Simulation summary

| Crystal | Space group | System | experiment | Theory | V/N [A^3/atom] |
|---|---|---|---|---|---|
| PrNiGe₃ | Cmmm, #65 | - | - | r²SCAN | 18.9 |
| AgCu₃F₆ | C2/m, #12 | - | - | r²SCAN | 12.5 |
| Ta2AgBr12 | P-1 | - | - | vdW-DF3-opt2 | 29.3 |
| CuCdGe2As4 | I-4 | -1.2% biaxial strain in the (001) plane | - | GGA-PBEsol | 22.8 |
| Pd₅Ge | C2/m, #12 | - | - | MACE-MPA-0 (machine-learned potential) | 15.4 |
| NaCl-type mercury sulfide | - | - | HgS (F-43m): volume 25.05 Å³/atom (diffraction) | PET-OMAD-S (machine-learned potential) | 20.2 |
| Ga₃Bi₅ | Pmn2₁, #31 | - | - | r2SCAN+rVV10 | 32.5 |
| Li₆WO₆ | R-3, #148 | spin polarisation off | - | r²SCAN | 9.4 |